formula  symmetry  functional  result  lab value
tetragonal HfV₂H₄  I4₁/a  GGA-PBE  ΔH_f -0.30 eV atom⁻¹  -
cubic TaTc  Pm3̄m  GGA-PBEsol  ρ(300 K) for 8 nm × 8 nm wire 19.1 μΩ·cm  -
CsCl-type RuTi  -  PET-OMat-S (machine-learned potential)  cell volume per atom 14.6 Å³/atom  volume = 14.42 Å³/atom (diffraction)
Li2CuAs  F-43m  GGA-PBE  calculated band gap 0.32 eV  -